Computed values

Within GFN1-xTB (tight binding), B4NP2As (P3m1, #156) (at 10 GPa) is found to have an average volume per atom of 10.3 Å³/atom.

Within DFT-r2SCAN, thortveitite-type In2Ge2O7 (C2/m, #12) (-1.2% biaxial strain in the (100) plane) is found to have an average volume per atom of 12.9 Å³/atom. Measurements on unstrained In2Ge2O7 (C2/m) find a volume of 12.73 Å³/atom (300 K, diffraction).

BiAsTe3 (R3m) was studied in HSE06+D3, where its average volume per atom equals 30.7 Å³/atom.

Within r2SCAN+U, CrMnBaO6 (Pmc2_1, #26) is found to have an average volume per atom of 14.1 Å³/atom.

Within DFT-r2SCAN, Nb3ZrMg2N6 (C2/m, #12) is found to have an average volume per atom of 10.7 Å³/atom.

Ga4Te3Se (P3m1, #156) (at 3 GPa) was studied in PET-OMat-S+D3(BJ) (machine-learned potential), where its average volume per atom equals 26.3 Å³/atom.

Within DFT-HSE06, FeLuSi (Pnma, #62) is found to have an average volume per atom of 15.7 Å³/atom.

Within r2SCAN+U, FeLiO2 (P4_12_12, #92) is found to have an average volume per atom of 11.5 Å³/atom.